Computed values

- orthorhombic Hf4CuC2 (Cmcm, orthorhombic): r²SCAN dNN(Hf–C) 2.26 angstrom, dNN(Hf–Cu) 2.60 angstrom
- Cs2SnTe3O12 (R-3m): HSE06 calculated smallest direct gap 2.86 eV, calculated band gap including spin-orbit coupling 2.63 eV, calculated direct band gap with SOC 2.87 eV
- AlB2-type yttrium disilicide, +2.4% strain applied along the [1-100] axis: r²SCAN mean atomic volume 19.0 Å^3/atom [expt.: unstrained YSi2 (P6/mmm): volume = 17.71 Å³/atom (diffraction)]
- BaSr2CaIn4 (R-3m): r²SCAN ρλ along the worst axis 21.9 ×10⁻¹⁶ Ω m²
- orthorhombic aluminium tetraoxycarbide (Cmc21, orthorhombic), point defect C_O, 4a site at (0, 0.2, 0.84): r2SCAN with HSE06 band edges number of unpaired electrons in the -2 charge state 0.00
- MgB9N (R-3m), interstitial H: r2SCAN with HSE06 band edges (remark: further charges may be stable) ε(+1/-1) − Ev 1.45 eV, Ec − ε(+1/-1) 0.92 eV
- tetragonal KMgSb (P4/nmm, tetragonal), positive charge carriers (holes): HSE06 + spin-orbit coupling thermopower S with 1e+18 carriers/cm³ at 300 K 492 μV/K, thermopower S with 1e+19 carriers/cm³ at 300 K 294 μV/K, thermopower S with 1e+20 carriers/cm³ at 300 K 111 μV/K, thermopower S with 1e+21 carriers/cm³ at 300 K 38 μV/K
- hexagonal LaHPo (P-6m2, hexagonal), point defect Cu_i: r2SCAN with HSE06 band edges ε(+2/+1) − Ev 0.18 eV, Ec − ε(+2/+1) 2.05 eV, ε(+1/0) − Ev 2.22 eV, Ec − ε(+1/0) 0.02 eV